Calculated properties

DFT (r2SCAN) run on CrMoHf in Imma finished: average volume per atom = 16.7 Å3/atom
DFT (r2SCAN) run on AlZn₃Y₂ in Cm finished: interband part of Im ε(ω) at a photon energy of 0.5 eV = 67, interband part of Im ε(ω) at a photon energy of 0.75 eV = 44, interband part of Im ε(ω) at a photon energy of 1 eV = 35, interband part of Im ε(ω) at a photon energy of 1.25 eV = 27, interband part of Im ε(ω) at a photon energy of 1.5 eV = 25, interband part of Im ε(ω) at a photon energy of 2 eV = 14
DFT (r2SCAN) run on Al₃CrHf₂ in P6₃/mmc finished: B0 = 123 GPa
DFT (r2SCAN) run on InCuLiF₆ in P4₂nm finished: energy above the hull (EAH) = 28 meV/atom, atomization energy per atom = 4.01 eV/atom, mass density = 4.70 g/cm³
DFT (r2SCAN) run on ScMn6Sn6 in P6/mmm finished: density of states within about 0.4 eV of the Fermi energy = 0.684 states/eV per atom, spin polarization ratio near the Fermi energy = -44.10 %, maximum site-projected spin moment = 3.699 μ_B; vs experimental value: ordered moment 2.19 μB (for Mn, 2 K, neutron diffraction)
PET-MAD-S 1.6 (machine-learned potential) run on Zr2Ti2Ru3N7 in R3m, -1.5% biaxial strain in the (0001) plane finished: strain energy Es = 7.418 meV/atom, mean in-plane stress (negative in compression) = -7.860 GPa
PET-OMAD-S (machine-learned potential) run on monoclinic Nb₆C₅ in C2/m finished: lowest optical-branch frequency at the BZ center (negative for an imaginary mode) = 179.2 cm^-1
r²SCAN with HSE06 band edges run on TaIr on SiGe(001) (remark: this method failed its lab check) finished: φBn = 0.69 eV, φBp = 0.34 eV